Computed values

Calculations on TiNbZn2 (P4/mmm) with DFT (r2SCAN) yield a field gradient Vzz (Ti) of 4.47 ×10²¹ V/m², a field gradient's asymmetry (Ti) of 0.06, a quadrupole coupling size (Ti) of 26.7 MHz, a highest NQR line (Ti) of 5.71 MHz, a field gradient Vzz (Nb) of 4.12 ×10²¹ V/m² and a field gradient's asymmetry (Nb) of 0.16.
With DFT (r2SCAN), we obtain for GaRuSc (P-62m) a permittivity at 633 nm (ε1) of -2.6 and a permittivity at 633 nm (ε2) of 24.
Calculations on palladium sulfite (PdSO3) (P2_1/m) (temperature: 300 K) with r2SCAN+rVV10 yield a median speed (heat carriers along the best direction) of 3.0 km/s.
Calculations on Tl5Se2Br (I4/mcm) with hybrid DFT (HSE06) yield a calculated least direct gap of 0.52 eV, a calculated band gap with spin-orbit coupling of 0.38 eV and a calculated least direct gap with spin-orbit coupling of 0.38 eV.
Calculations on holes in PbPtF6 (R-3m) with HSE06 + SOC yield a highest power factor over relaxation time (300 K) of 21 ×10¹⁰ W/(m K² s), a highest power factor over relaxation time (600 K) of 27 ×10¹⁰ W/(m K² s) and a highest power factor over relaxation time (900 K) of 26 ×10¹⁰ W/(m K² s).
Calculations on MoLaO3 (Pnma) with r2SCAN+U (remark: without scattering by spins) yield a lattice thermal conductivity along a at 300 K by the Boltzmann equation in r2SCAN+U of 5.26 W/(m K), a lattice thermal conductivity along b at 300 K by the Boltzmann equation in r2SCAN+U of 5.00 W/(m K), a lattice thermal conductivity along c at 300 K by the Boltzmann equation in r2SCAN+U of 5.37 W/(m K), a lattice thermal conductivity in its best direction at 300 K by the Boltzmann equation in r2SCAN+U of 5.37 W/(m K) and a mean lattice thermal conductivity with one isotope of each element at 300 K by the Boltzmann equation in r2SCAN+U of 5.26 W/(m K).
With r2SCAN with HSE06 band edges, we obtain for C on the N site (CN) in Zr2ON2 (P1) (1a site at (0.98, 1.0, 0.74)) a transition level above valence band (+3/+2) of 1.12 eV and a transition level below conduction band (+3/+2) of 1.53 eV.
With hybrid DFT (HSE06), we obtain for CuMgAs(11-20) surface (P3m1) (d_slab = 8.2 Å) a surface electron affinity of 4.0 eV.
With hybrid DFT (HSE06), we obtain for C15H17N5O (P-1) a calculated least direct gap of 3.00 eV and a calculated band gap with spin-orbit coupling of 2.95 eV.
Calculations on magnesium telluride (MgTe) (R-3m) with r2SCAN+rVV10 yield a volume of 26 Å³/atom. Experiment gives MgTe (P63mc) a volume of 32.42 Å³/atom (diffraction).
Calculations on Pd16Mg6Si7 (Fm-3m) with DFT (r2SCAN) yield an interband ε2 (3 eV) of 7.9 and an interband ε2 (5 eV) of 5.6.
Calculations on AuRhY3 (P-1) with DFT (r2SCAN) yield a field gradient Vzz (Rh) of -6.72 ×10²¹ V/m² and a field gradient's asymmetry (Rh) of 0.72.
Calculations on amorphous Fe71B23C6 with DFT (r2SCAN) (remark: a learned potential made the glass) yield a density of 7.17 g/cm³.
Calculations on Ca2SrBaS4(001) surface (Imma) (S termination above SrCa, from the bulk band edges) with hybrid DFT (HSE06) yield a surface ionization energy of 5.4 eV.
With r2SCAN+rVV10, we obtain for C21H14N2O (P2_1) a mean Bader charge (C) of 0.11 e, a mean Bader charge (H) of 0.12 e, a mean Bader charge (O) of -1.27 e and a mean Bader charge (N) of -1.31 e.
Calculations on SnPb3Te4 (Pm-3m) with hybrid DFT (HSE06) yield an electronic permittivity of 26.6, a refractive index of 5.15, a birefringence of 0.000, a reflectance below the gap of 0.456 and an electronic polarisability of 57.4 Å³ per formula unit. Experimentally, Sn0.25Pb0.75Te (alloy, Fm-3m) has an electronic permittivity of 38 (film, 300 K, infrared reflectivity).
With hybrid DFT (HSE06), we obtain for SiH4Se (Amm2) a calculated band gap of 4.1 eV.
With HSE06 + SOC, we obtain for electrons in Ba2AlSbO6 (Fm-3m) a highest power factor over relaxation time (300 K) of 2.2 ×10¹⁰ W/(m K² s), a highest power factor over relaxation time (600 K) of 6.0 ×10¹⁰ W/(m K² s) and a highest power factor over relaxation time (900 K) of 11 ×10¹⁰ W/(m K² s).
With DFT (r2SCAN), we obtain for Cs3PdH7 (P4/mbm) a volume of 20 Å³/atom.
Calculations on In2GeS4 (Pnma) with hybrid DFT (HSE06) yield a calculated band gap of 1.3 eV.
With r2SCAN+rVV10, we obtain for Fm-3m BaTe(100) grown on P4_12_12 SiO2(001) a shortest distance across of 2.49 Å.
With r2SCAN shifted to the HSE06 gap, we obtain for IrPtCuS4 (Imma) a calculated onset above band gap of 0.19 eV, an onset of direct absorption at 10 per μm of 1.40 eV, a direct absorption at 589 nm of 20 per μm and an efficiency of an ideal solar cell 0.5 μm thick by direct absorption of 25.4 %.
With r2SCAN+rVV10, we obtain for amorphous Hf50Y33Zr17 oxynitride with 22% N (remark: a learned potential made the glass; this method failed its lab check; its conductivities tend to be low) a Allen-Feldman thermal conductivity (100 K) of 0.428 W/(m K), a Allen-Feldman thermal conductivity (150 K) of 0.589 W/(m K), a Allen-Feldman thermal conductivity (200 K) of 0.706 W/(m K), a Allen-Feldman thermal conductivity (250 K) of 0.789 W/(m K), a Allen-Feldman thermal conductivity (400 K) of 0.917 W/(m K) and a Allen-Feldman thermal conductivity (500 K) of 0.956 W/(m K).
With r2SCAN + SOC, we obtain for Ga4HgAs4S (R3m) (remark: The undoped crystal's own electrons and holes change the coefficient by 10 μV/K or more up to 10¹⁸ per cm³ at 900 K, and the second set's often at heavier doping and lower temperature too. Those values hang on the gap, and on giving electrons and holes the same relaxation time. r2SCAN usually makes a gap too narrow. HSE06 gives these bands a gap of 1.01 eV) a undoped Seebeck coefficient (a, 300 K) of -577 μV/K, a undoped Seebeck coefficient (a, 600 K) of -338 μV/K, a undoped Seebeck coefficient (a, 900 K) of -230 μV/K, a undoped Seebeck coefficient (c, 300 K) of -972 μV/K, a undoped Seebeck coefficient (c, 600 K) of -515 μV/K and a undoped Seebeck coefficient (c, 900 K) of -358 μV/K.